Calculated properties

Li3Be2As2Cl in I4/mmm, (105) surface by r²SCAN -> E_surf 0.48 J/m2
CoPtSi in F-43m by PBEsol -> volume 13.5 Å³ per atom
CaMg2AgIn4 in R-3m by r²SCAN -> ρλ figure of merit along the worst transport axis 16.3 ×10⁻¹⁶ Ω m²
K3Ba2NpSe6 in C2/m by r2SCAN+rVV10 -> unsigned on-site spin magnetic moment (Np, w/ SOC) 2.42 μB
calcium pyrotantalate (Ca2Ta2O7) in C2/m, interstitial O (O_i), optimal growth conditions for forming the defect by r2SCAN with HSE06 band edges -> defect formation energy at the valence band maximum (q = +2) 0.59 eV, defect formation energy at the valence band maximum (q = +1) 0.71 eV, defect formation energy at the valence band maximum (q = 0) 1.64 eV, defect formation energy at the valence band maximum (q = -1) 4.73 eV, defect formation energy at the valence band maximum (q = -2) 8.05 eV
MnPd2Ag in I4/mmm by r²SCAN -> volume 15.5 Å³ per atom
La2Pd2PBiO2 in P4mm, at 10 GPa by PET-OMAD-S (machine-learned potential) -> volume 17.1 Å³ per atom
MgRhZn6 in P6/mmm by r²SCAN -> Rh 4d projected DOS at the Fermi level (states/eV per Rh atom) 0.70, Zn 3d projected DOS at the Fermi level (states/eV per Zn atom) 0.007
Cd4BeS5 in I-4, self-trapped hole by r²SCAN (remark: no self-trapped carrier was found) -> energy gain of the trapped state over the delocalized state 0.00 eV
KMoSbO5 in P2_1/c by r²SCAN -> K-projected ⟨ωph⟩ 127 cm^-1, Mo-projected ⟨ωph⟩ 289 cm^-1, Sb-projected ⟨ωph⟩ 155 cm^-1, O-projected ⟨ωph⟩ 414 cm^-1
Ba3Zn9Ga2 in Immm by r²SCAN -> reflectivity (450 nm) 50 %, reflectivity (550 nm) 57 %, reflectivity (633 nm) 59 %, reflectivity (650 nm) 60 %
SnW4S3Se7 in P3m1, same cell size and shape as SnPt4S3Se7 by r2SCAN+rVV10 -> frequency of the lowest Γ-point optical mode (negative values denote imaginary frequencies) 21.24 cm^-1
WSSe/PtSeS van der Waals heterostructure by r2SCAN+rVV10 with HSE06 band edges (remark: this method failed a lab check: barrier for holes) -> valence band offset ΔEv (positive if lower in WSSe) -1.40 eV
KAu3SnSi2Te6(20-21) slab in P312 by r2SCAN+rVV10 -> E_surf 0.42 J/m2
Cd3Se2S in Cc, Se vacancy (VSe), under growth conditions most conducive to the defect, on the 4a site at (0.38, 0.08, 0.13) by r2SCAN+rVV10 with HSE06 band edges -> defect formation energy at the valence band maximum (q = +2) -0.47 eV, defect formation energy at the valence band maximum (q = 0) 1.51 eV, defect formation energy at the valence band maximum (q = -1) 3.91 eV, defect formation energy at the valence band maximum (q = -2) 5.62 eV
rock-salt rubidium hydride, substitutional Ca impurity at the Rb site (CaRb) by r2SCAN+rVV10 with HSE06 band edges -> charge-state transition level (+1/0) referenced to the VBM 3.77 eV, charge-state transition level (+1/0) under the CBM 0.13 eV
Fe0.5Y0.5Pd3 in Pm-3m, randomly substituted solid solution by r²SCAN -> E_mix 33.6 meV atom⁻¹, ΔH_mix/[x(1 − x)] 0.538 eV per shared site, spin magnetisation per atom 0.55 μB/atom, theoretical density 10.29 g/cm^3, excess volume over the linear Vegard interpolation between end members 0.4 %
Nb8Ru in I4/mmm by r²SCAN -> E_form -0.13 eV atom⁻¹
MnAlPb in I4mm by BEEF-vdW (remark: doubtful: it relaxed to a cell whose proportions differ from the given one's by over 8%) -> DOS within ~0.2 eV of EF 0.560 states/eV per atom, average Fermi velocity 5.646 10⁵ m/s, spin polarization around the Fermi energy -28.31 %, largest on-site spin moment 3.490 μB
yttrium oxide (Y2O3) in R-3, (21-31) face by r²SCAN -> E_surf 1.34 J/m2 [lab value: Y2O3 (cubic, Ia-3): mean surface energy = 1.66 J/m² (surface enthalpy)]
Ca2Sb2S5 in P21/c, N on S's site, site 4e at 0.5 0.01 0.65, in the growth that favours it most by r2SCAN+rVV10 with HSE06 band edges -> defect formation energy at the valence band maximum (q = -1) 3.45 eV
ScFeZn4 in F-43m by r²SCAN -> E_form -0.16 eV atom⁻¹
MgCd2Se3 in Imm2 by r2SCAN+rVV10 -> E_form -0.97 eV atom⁻¹
SrLaCuTe3 in Cmcm by r2SCAN+rVV10 -> electron effective mass me* along the a direction 0.36 m_e, c-axis electron effective mass 1.0 m_e, me* along b 1.1 m_e
HfNb11 in C2/m, neutral Nb vacancy (VNb) (site 5 of 5), Nb-rich limit, 36-atom supercell by PET-MAD-S 1.6 (machine-learned potential) -> E_f 2.60 eV
CdFe(SO4)2 in C2/m by r2SCAN+U -> E_form -1.64 eV atom⁻¹
zinc-blende aluminum phosphide, substitutional Si impurity at the Al site (SiAl), optimal growth conditions for forming the defect by r2SCAN with HSE06 band edges (remark: further charges may be stable) -> defect formation energy at the valence band maximum (q = +1) -1.26 eV
Ba4Lu6O13 in Iba2 by r²SCAN -> incompressibility 107 GPa
silver thiophosphate (Ag3PS4) in Pmn2_1, (100) in-plane biaxial strain of +1%, no out-of-plane cell relaxation by r²SCAN -> frequency of the lowest Γ-point optical mode (negative values denote imaginary frequencies) 25.47 cm^-1, ⟨ε∞⟩ 6.352, long-wavelength refractive index n∞ averaged over polarisation directions 2.520
YAB (YAB) in R32, substitutional Mg impurity at the Al site (MgAl) by r2SCAN with HSE06 band edges (remark: further charges may be stable) -> charge-state transition level (0/-1) referenced to the VBM 1.75 eV, charge-state transition level (0/-1) under the CBM 5.62 eV
NbFeSb in F-43m by Boltzmann equation in r2SCAN -> off-diagonal share of the lattice thermal conductivity at 300 K from r2SCAN Boltzmann transport 0.00 %, highest-to-lowest directional ratio of lattice thermal conductivity κl at 300 K obtained by solving the BTE with r2SCAN force constants 1.00, 300 K lattice thermal conductivity (LTC) in the lowest-κ direction from r2SCAN Boltzmann transport calculations 30.50 W/mK, mean phonon Γ/ω at 300 K (r2SCAN BTE) 0.50 %, orientationally averaged κ_lat at 300 K from r2SCAN 30.5 W/mK [lab value: thermal conductivity = 17 W/(m K) (polycrystal, 295 K)]
MnTaTe2 in Cmce by r2SCAN+rVV10 -> volume 24.1 Å³ per atom